Crystal	Symmetry	System	Theory	Volume per atom [A^3/atom]	observed
Ru4CuAl5	P4/mmm	-	r²SCAN	13.2	-
NaAgBaCoV2O8	P3m1	-	r²SCAN	13.4	-
MoFe3Si2	P4/mmm	+1.6% uniaxial strain along [001]	r²SCAN	11.1	-
MgNi4P3	P4/mmm	-	r²SCAN	12.6	-
Cd3Ga2	P-3m1	-	GGA-PBEsol	21.8	-
C2H2N2S	Pnma	at 8 GPa	HSE06+D3(BJ)	10.0	-
Ba2UMnO6	Fm-3m	-	GGA-PBEsol	14.6	-
Ti2Rh	I4/mmm	-	AM05	14.8	-
NaAlH4	Cmcm	-	PET-OMat-S (machine-learned potential)	13.4	NaAlH4 (I41/a): volume 11.92 Å³/atom (diffraction)
ordered Rb0.5K0.5Co2Te2	C2/m	no spin	GGA-PBEsol	22.8	-
Cr3(P2O7)2	P-1	-	r²SCAN+U	11.3	-
BaSrY2S5	Cmcm	-	r²SCAN	26.6	-